First-principles data

## Ba$_{4}$Zr$_{3}$S$_{10}$ in #139, uniaxially strained by +1.5% along [110]
PBE0 results
theoretical smallest valence-to-conduction band gap at the same k-point: 2.195 eV
strain-induced change in total energy: 1.578 meV per atom
tension-positive uniaxial stress: 1.283 GPa

## ordered Ga$_{0.75}$Al$_{0.25}$N in #215, uniaxially strained by +0.8% along [001]
hybrid DFT (HSE06) results
theoretical smallest valence-to-conduction band gap at the same k-point: 3.603 eV
observed: Ga0.75Al0.25N (alloy, P63mc): band gap = 3.95 eV (film, 106 nm, 300 K, spectroscopic ellipsometry)

## Al$_{4}$N$_{3}$P in #215, (001) biaxial strain, ε = +1.5%
hybrid DFT (HSE06) results
theoretical smallest valence-to-conduction band gap at the same k-point: 0.649 eV

## HfSnPtSe6 in P3m1
evGW0@r2SCAN results
theoretical smallest valence-to-conduction band gap at the same k-point: 1.738 eV

## HgCd$_{3}$TeSe$_{3}$ in #160
PBE0-1/3 results
theoretical smallest valence-to-conduction band gap at the same k-point: 2.049 eV

## coesite (SiO$_{2}$) in #15, uniaxial ε_[001] = -2.4%, ε$_{⊥}$ = 0
DFT (PBEsol) results
remark: doubtful: a label or description may not fit the structure that was computed
theoretical smallest valence-to-conduction band gap at the same k-point: 5.918 eV
observed: unstrained SiO2 (P42/mnm): optical gap = 8.75 eV (single crystal, 290 K, optical absorption threshold)

## fluorite CaF$_{2}$, uniaxially strained by +0.5% along [111]
DFT (r2SCAN) results
theoretical smallest valence-to-conduction band gap at the same k-point: 8.277 eV
observed: unstrained CaF2 (Fm-3m): smallest direct gap = 12.1 eV (far-UV reflectance)

## Sr$_{4}$ZnCdPb$_{4}$O$_{2}$S$_{12}$ in #81
TM results
theoretical smallest valence-to-conduction band gap at the same k-point: 1.198 eV